With a learned potential, harmonic, on a structure that the potential relaxed and DFT didn't, we obtain for B3Ga7 in No. 11 a lowest zone-center optical phonon frequency (MLIP, imaginary shown as negative) of 12 cm⁻¹, a MLIP highest zone-center phonon frequency without the non-analytical correction of 1307 cm⁻¹, a phonon ω_min over cell-doubling q (ML potential, < 0 if imaginary) of 6 cm⁻¹, a MLIP minimum phonon frequency ω_min (negative if imaginary, otherwise 0) of 0 cm⁻¹, a highest phonon wavenumber calculated with a machine-learning force field of 1314 cm⁻¹ and an average vibrational frequency calculated with a machine-learned force field of 305 cm⁻¹.

Calculations on In2SnTi in No. 10 with PET-OMat, harmonic, on a structure that the potential relaxed and DFT didn't yield a lowest zone-center optical phonon frequency (MLIP, imaginary shown as negative) of -26 cm⁻¹, a MLIP highest zone-center phonon frequency without the non-analytical correction of 228 cm⁻¹, a phonon ω_min over cell-doubling q (ML potential, < 0 if imaginary) of -40 cm⁻¹, a MLIP minimum phonon frequency ω_min (negative if imaginary, otherwise 0) of -40 cm⁻¹ and a highest phonon wavenumber calculated with a machine-learning force field of 255 cm⁻¹.

Calculations on germanium(IV) oxide (GeO2) in No. 217 with a learned potential, harmonic, on a structure that the potential relaxed and DFT didn't yield a lowest zone-center optical phonon frequency (MLIP, imaginary shown as negative) of 81 cm⁻¹, a MLIP highest zone-center phonon frequency without the non-analytical correction of 995 cm⁻¹, a phonon ω_min over cell-doubling q (ML potential, < 0 if imaginary) of 48 cm⁻¹, a MLIP minimum phonon frequency ω_min (negative if imaginary, otherwise 0) of 0 cm⁻¹, a highest phonon wavenumber calculated with a machine-learning force field of 1002 cm⁻¹ and an average vibrational frequency calculated with a machine-learned force field of 443 cm⁻¹. In experiments on GeO2 (rutile-type, P42/mnm), the highest zone-centre phonon is 873 cm⁻¹ (300 K, micro-Raman spectroscopy).

Calculations on BaInO in No. 11 with a learned potential, harmonic, on a structure that the potential relaxed and DFT didn't yield a lowest zone-center optical phonon frequency (MLIP, imaginary shown as negative) of -19 cm⁻¹, a MLIP highest zone-center phonon frequency without the non-analytical correction of 404 cm⁻¹, a phonon ω_min over cell-doubling q (ML potential, < 0 if imaginary) of -25 cm⁻¹, a MLIP minimum phonon frequency ω_min (negative if imaginary, otherwise 0) of -25 cm⁻¹ and a highest phonon wavenumber calculated with a machine-learning force field of 415 cm⁻¹.